DFT results

[DFT-r2SCAN] BaLa2Co (space group R-3m) (remark: elastically unstable): volumetric mass density = 5.22 g/cc
[r2SCAN+rVV10] Hg2TeO4 (space group P21/c): volumetric mass density = 8.47 g/cc, cohesive energy per atom = 2.99 eV/atom
[r2SCAN+rVV10] K9HC13O(OH)8 (space group P1): volumetric mass density = 2.20 g/cc, formation energy with respect to competing phases = 45 meV per atom, cohesive energy per atom = 4.83 eV/atom
[DFT-r2SCAN] ZnSeO4 (space group I41/a): volumetric mass density = 4.726 g/cc, mean NN distance = 1.716 Å, lattice constant a = 4.442 Å, ⟨dNN⟩ (Se site, 4-fold coordination) = 1.661 Å
[r2SCAN+rVV10] AlSnAsO4 (space group P-1): volumetric mass density = 4.83 g/cc, formation energy with respect to competing phases = 176 meV per atom, cohesive energy per atom = 5.12 eV/atom, density of states at the Fermi level = 0.05 per eV per atom
[r2SCAN+rVV10] amorphous Ge49Sb15S36 (remark: a learned potential made the glass): specific mass = 4.38 g/cc
[DFT-r2SCAN] V6SiC4 (space group Cmcm): volumetric mass density = 5.67 g/cc, formation energy with respect to competing phases = 44 meV per atom, cohesive energy per atom = 6.35 eV/atom, density of states at the Fermi level = 0.51 per eV per atom
[r2SCAN+rVV10] K2Ba6Cd7Sn9Ge30 (space group R3): volumetric mass density = 5.79 g/cc, formation energy with respect to competing phases = 36 meV per atom, cohesive energy per atom = 3.53 eV/atom
[r2SCAN+rVV10] amorphous Hf65Mg35 oxide (remark: a learned potential made the glass): gravimetric density = 7.813 g/cc, Young's modulus = 144.621 GPa, average coordination number of the cations = 5.816, average bond distance = 2.081 Å, formation energy = -3.509 eV/atom
[r2SCAN+U+rVV10] CuMg3Cr8F48 (space group P-1): volumetric mass density = 3.47 g/cc, formation energy with respect to competing phases = 12 meV per atom
[DFT-r2SCAN] 211 MAX phase Nb2AlC: volumetric mass density = 6.412 g/cc, mean NN distance = 2.355 Å, lattice constant a = 3.104 Å, unit-cell edge length c = 13.96 Å, ⟨dNN⟩ (Nb site, 3-fold coordination) = 2.183 Å; vs experiment: density 6.5 g/cm³ (theoretical density from lattice parameters), a = 3.107, c = 13.888 Å (X-ray diffraction)
[DFT-r2SCAN] BaPtGe (space group P213): volumetric mass density = 8.59 g/cc, formation energy with respect to competing phases = -177 meV per atom, cohesive energy per atom = 4.88 eV/atom, density of states at the Fermi level = 0.20 per eV per atom
[r2SCAN+rVV10] Be2SiS4 (space group I-42m): volumetric mass density = 2.45 g/cc, cohesive energy per atom = 4.56 eV/atom
[DFT-r2SCAN] Li2Pd5Te (space group I4/mmm): volumetric mass density = 9.28 g/cc, formation energy with respect to competing phases = 23 meV per atom, cohesive energy per atom = 3.69 eV/atom, density of states at the Fermi level = 0.28 per eV per atom
[DFT-r2SCAN] MoN2 (space group R3m): volumetric mass density = 5.50 g/cc, formation energy with respect to competing phases = 795 meV per atom, density of states at the Fermi level = 0.23 per eV per atom
[r2SCAN+rVV10] Cs2P3 (space group Fmmm): volumetric mass density = 3.40 g/cc